DFT results

* delafossite PtCoO2(0001)/orthorhombic InGaN2(010) [wurtzite (10-10)] interface: r²SCAN+rVV10 shortest interatomic distance across the interface 2.05 angstrom, interface dipole potential step ΔV 0.41 eV
* SrBiCuTe3 (P2_1/m): r²SCAN+rVV10 E above hull 53 meV per atom, cohesive energy of the solid 3.44 eV/atom, crystallographic density D_x 6.53 g/cm³, energy of formation including the spin-orbit interaction -0.709 eV/atom
* HfSiC2 (Pmc2_1): DFT-HSE06 computed smallest direct gap 1.153 eV
* BaCo6Ga12 (R-3m): DFT-r2SCAN first-neighbor distance r(Co–Ga) 2.37 angstrom, first-neighbor distance r(Ba–Ga) 3.31 angstrom
* Cu2MgSiTe3S (Cm), Si monovacancy: DFT-HSE06 (remark: further charges may be stable) (0/+2) level relative to the valence band maximum 0.30 eV, (0/+2) level's depth below the conduction band minimum 1.42 eV, (−1/0) level relative to the valence band maximum 0.60 eV, (−1/0) level's depth below the conduction band minimum 1.12 eV, (−2/−1) level relative to the valence band maximum 1.06 eV, (−2/−1) level's depth below the conduction band minimum 0.66 eV
* Ca2Pd3AuGa4 (P-4m2): DFT-r2SCAN interband ε_2 at 0.5 eV 106, interband ε_2 at 0.75 eV 64, interband ε_2 at 1 eV 33, interband ε_2 at 1.25 eV 22, interband ε_2 at 1.5 eV 17, interband ε_2 at 2 eV 9.7
* AgHg2PdF8 (P2/m): DFT-r2SCAN cell volume per atom 15 A^3/atom
* CdZnS2 (Pna21): r²SCAN+SOC (remark: doubtful: it includes the strain energy of another functional's geometry) ΔH_f -0.9 eV/atom
* Sc2Bi (P4/nmm): DFT-r2SCAN ω_p 2.83 eV, square root of the mean-square Fermi velocity 3.47 ×10⁵ m/s, ρ_0 × λ 22.0 ×10⁻¹⁶ Ω m², lowest free-carrier plasma energy 1.67 eV, highest plasma frequency ω_p in any direction 3.26 eV, resistivity–mean free path product along the best axis 16.8 ×10⁻¹⁶ Ω m²
* PbV2O6 (C2/m): LDA+U (remark: doubtful: it relaxed to a cell whose proportions differ from the given one's by over 8%) cell volume per atom 14 A^3/atom
* Bi2PuO6 (Immm): DFT-r2SCAN μ_Bi -0.04 μB, μ_Pu 2.84 μB
* ordered AlSb0.125As0.875 (F-43m), H interstitial defect: r²SCAN with HSE06 band edges (−1/+1) level relative to the valence band maximum 0.67 eV, (−1/+1) level's depth below the conduction band minimum 0.98 eV
* MgTi5Rh6 (Immm): DFT-r2SCAN cell volume per atom 15 A^3/atom
* SrZn2F6 (P-31m): DFT-HSE06 computed direct band gap 7.36 eV, computed E_g (with SOC) 7.12 eV
* Hg11Ga4As4Br16 (C2/m): r²SCAN+rVV10 crystallographic density D_x 6.05 g/cm³
* K2FeF5·H2O (C2/c): r²SCAN+U shifted to the HSE06 gap direct optical absorption onset E_onset at 1 μm⁻¹ 5.52 eV, computed E_onset − E_g 0.39 eV, direct optical absorption onset E_onset at 10 μm⁻¹ 6.38 eV, coefficient of direct absorption for 589 nm light 0.00 per μm, limiting efficiency of a 0.5-micrometre-thick solar cell based on the direct absorption spectrum 0.0 %
* Ag8Cu8Hg7MnGe8S32 (I-4), anion: S: DFT-r2SCAN hydrolysis energy (forming H2S) 0.08 eV per H₂O
* beta-cristobalite SiO2 (I-42d), uniaxial strain ∥ [100]: +3%, transverse dimensions constant: DFT-HSE06 computed smallest direct gap 7.408 eV; vs measured: unstrained SiO2 (P42/mnm): optical gap 8.75 eV (single crystal, 290 K, optical absorption threshold)
* HfRhSi (Pnma): DFT-r2SCAN G 108 GPa, E 275 GPa, Poisson's ratio 0.27, crystallographic density D_x 11 g/cm³, bulk modulus under hydrostatic loading 203 GPa, A^U 0.19
* VGeO4 (I-4): DFT-HSE06 highest spin magnetic moment among all atomic sites 0.798 μB
* Ni5CdAs (P4/mmm): PET-OMat-S (machine-learned potential) isotropic shear modulus μ (Hill approximation) 47.67 GPa, E_Hill 129.4 GPa, C11 189.3 GPa, C12 133.5 GPa, C13 129.6 GPa, C33 199.2 GPa
* In3PAsSb (P3m1): PET-OMAD-S (machine-learned potential) C44 19.95 GPa, VRH Poisson's ratio 0.310, Vickers hardness predicted by an empirical model 3.383 GPa, longitudinal wave velocity of the polycrystalline aggregate 3.881 km/s, transverse elastic wave velocity in the polycrystal 2.035 km/s, Debye temperature (elastic) 219.9 K
* mullite-type Bi2Ga2Al2O9: DFT-HSE06 computed direct band gap 4.39 eV, computed E_g (with SOC) 4.13 eV, computed direct gap E_g,dir with spin-orbit coupling included 4.20 eV
* Cu2VO3(PO4) (Cc): r²SCAN+U+rVV10 magnetic moment 0.0 μB/atom